Simulation summary

With r2SCAN+rVV10, we obtain for TcBr4 in P2/c a mean atomic volume of 28.8 Å^3/atom. In experiments on TcBr4 (Pbca), the volume is 28.38 Å³/atom (157 K, diffraction). Calculations on Ag2AlAsS4 in P1, triclinic with r2SCAN (remark: signs depend on the cell's orientation) yield a Pockels coefficient r13 of 1.39 pm/V, a Pockels coefficient r33 of -1.26 pm/V, a Pockels coefficient r11 of 1.00 pm/V, a Pockels coefficient r31 of -0.67 pm/V, a Pockels coefficient r21 of 0.30 pm/V and a Pockels coefficient r12 of 0.28 pm/V. With r2SCAN with HSE06 band edges, we obtain for a P dopant on a Si site (PSi) in Al4O8Si in C2/m, monoclinic a zero-phonon line (ZPL) for hole capture at q = 0 of 4.87 eV, a lattice relaxation energy for hole capture by the 0 charge state of 2.36 eV, an average phonon energy for hole capture in charge state 0 of 69 meV, a lower bound on the Huang–Rhys factor S for hole capture in charge state 0 of 34.3, a classical nonradiative hole-trapping barrier (defect charge 0 before capture) of 0.66 eV and a peak photon energy emitted if hole capture by the 0 charge state is radiative of 2.50 eV. With r2SCAN+rVV10, we obtain for Mn(O2)F4 in P-1 a spin polarisation of the current of 100 %. With r2SCAN, we obtain for Ga8MgPd2 in C2/m, monoclinic a small-sphere absorption in water over the 400–700 nm range of 9.6 μm²/μm³ and a small-sphere absorption in water over the 700–1350 nm range of 2.8 μm²/μm³. With r2SCAN, we obtain for Ge3NaP3 in Pmc2_1, orthorhombic (remark: signs depend on the cell's orientation) an ionic contribution to the electro-optic coefficient r33 of 0.49 pm/V, an ionic contribution to the electro-optic coefficient r13 of 0.50 pm/V, an ionic contribution to the electro-optic coefficient r42 of 0.05 pm/V, an ionic contribution to the electro-optic coefficient r51 of 0.19 pm/V and an ionic contribution to the electro-optic coefficient r23 of 0.70 pm/V. With r2SCAN+U, we obtain for CsF6K2Pu in R3, rhombohedral a Cs 5p orbital occupancy per atom of 5.9, a band center ε_5p − E_VBM of occupied Cs states of -8.68 eV, a K 3p orbital occupancy per atom of 6.0, a band center ε_3p − E_VBM of occupied K states of -13.62 eV, a Pu 6d orbital occupancy per atom of 0.9 and a band center ε_6d − E_VBM of occupied Pu states of -5.38 eV. Calculations on Ca4O10Ti3 in Pbca, orthorhombic with r2SCAN+U yield a bulk elastic modulus of 168 GPa. Calculations on Al2TaZn in I4/mmm, tetragonal with r2SCAN yield a bulk elastic modulus of 142 GPa. With r2SCAN, we obtain for a (100)-oriented surface of MoTi3V in P2_1/m, monoclinic a surface energy σ of 2.02 J m-2. With r2SCAN, we obtain for Al3RhSc2Si2Y in Amm2, orthorhombic a heat of formation of -0.90 eV/atom. Calculations on CrGe in P2_13, cubic with r2SCAN yield a magnetic moment of 0.00 μB/atom.